- Ni12Ge3Si (P4/mmm): r²SCAN E_above_hull 1 meV atom⁻¹, energy of cohesion 4.80 eV atom⁻¹, density of states at the Fermi level 0.52 per eV per atom, bare Sommerfeld coefficient 19.7 mJ/(mol K²), crystallographic density Dx 9.08 g/cm^3
- MnCu2Au2 (C2/m): r²SCAN E_above_hull 35 meV atom⁻¹, energy of cohesion 3.72 eV atom⁻¹, density of states at the Fermi level 0.30 per eV per atom, bare Sommerfeld coefficient 3.55 mJ/(mol K²), crystallographic density Dx 13.06 g/cm^3, E_form (SOC) -0.161 eV atom⁻¹
- CaLaCu2Ga2 (P-3m1): r²SCAN E_above_hull 55 meV atom⁻¹, energy of cohesion 3.66 eV atom⁻¹, density of states at the Fermi level 0.81 per eV per atom, bare Sommerfeld coefficient 11.52 mJ/(mol K²), crystallographic density Dx 5.71 g/cm^3
- HfVS2Te2 (P-3m1): PBEsol+DMFT linear specific heat coefficient γ 75.24 mJ/(mol K²)
- HfTiFe4 (F-43m): PBEsol+DMFT linear specific heat coefficient γ 65.04 mJ/(mol K²)
- Ca12MgCu5 (Immm): r²SCAN E_above_hull 38 meV atom⁻¹, energy of cohesion 2.61 eV atom⁻¹, density of states at the Fermi level 0.82 per eV per atom, bare Sommerfeld coefficient 34.9 mJ/(mol K²), crystallographic density Dx 2.51 g/cm^3
- monoclinic nickel diphosphide (NiP2): PBEsol wavenumber of the lowest-lying optical phonon at the Brillouin zone centre (negative if imaginary) 98.01 cm⁻¹, average linear thermal expansion coefficient at 300 K 2.746 ×10⁻⁶ K⁻¹, thermodynamic Grüneisen parameter γth at 300 K 0.336, constant-pressure heat capacity (Cp) at 300 K 62.10 J/(mol K), entropy at 298.15 K 64.56 J/(mol K); vs measured: standard entropy 73.3 J/(mol K) (298 K); NiP2 (cubic pyrite type, Pa-3): heat capacity 66.96 J/(mol K) (ceramic, 303.64 K, calorimetry with 4He cooling)
- AlVMoO7 (Pnma): r²SCAN constant-volume heat capacity at 50 K 25 J/(mol K), constant-volume heat capacity at 100 K 69 J/(mol K), constant-volume heat capacity at 200 K 136 J/(mol K), constant-volume heat capacity at 298 K 174 J/(mol K), constant-volume heat capacity at 600 K 222 J/(mol K), constant-volume heat capacity at 1000 K 238 J/(mol K)
- Ba2CoAuN (P4/mmm): PBEsol+DMFT linear specific heat coefficient γ 31.375 mJ/(mol K²)
- aluminum silicon strontium oxide glass (Si/(Al+Si+Sr) = 0.22, Sr/(Al+Si+Sr) = 0.2): r2SCAN+rVV10 (remark: a learned potential made the glass) lattice vibrational entropy at 300 K 1.96 k_B per atom, ZPVE 87.7 meV atom⁻¹
- Sc3RuRh2 (P4/mmm): r²SCAN E_above_hull 1 meV atom⁻¹, energy of cohesion 5.81 eV atom⁻¹, density of states at the Fermi level 0.38 per eV per atom, bare Sommerfeld coefficient 5.40 mJ/(mol K²), crystallographic density Dx 7.44 g/cm^3
- HoIrSi3 (I4mm): r²SCAN (remark: 4f levels left out) E_above_hull 15 meV atom⁻¹, density of states at the Fermi level 0.24 per eV per atom, bare Sommerfeld coefficient 2.85 mJ/(mol K²), crystallographic density Dx 8.69 g/cm^3, E_form (SOC) -0.815 eV atom⁻¹
- Cs2SrPuO6 (Fm-3m): r²SCAN vibrational entropy S_vib at T = 50 K 37 J/(mol K), vibrational entropy S_vib at T = 100 K 106 J/(mol K), vibrational entropy S_vib at T = 200 K 218 J/(mol K), vibrational entropy S_vib at T = 298 K 299 J/(mol K), vibrational entropy S_vib at T = 600 K 460 J/(mol K), vibrational entropy S_vib at T = 1000 K 584 J/(mol K)
- tantalum hafnium oxide glass (Hf/(Ta+Hf) = 0.49): r2SCAN+rVV10 (remark: a learned potential made the glass) lattice vibrational entropy at 300 K 2.44 k_B per atom, ZPVE 70.3 meV atom⁻¹
- Sr4AmTi5O15 (C2/m): r2SCAN+U E_above_hull 3 meV atom⁻¹, density of states at the Fermi level 0.17 per eV per atom, bare Sommerfeld coefficient 10.2 mJ/(mol K²), crystallographic density Dx 5.95 g/cm^3, E_form (SOC) -3.432 eV atom⁻¹
- BaPdAs, (11-20) film, about 9 Å thick, with Pt for the outermost Pd: PBEsol+DMFT linear specific heat coefficient γ 6.474 mJ/(mol K²)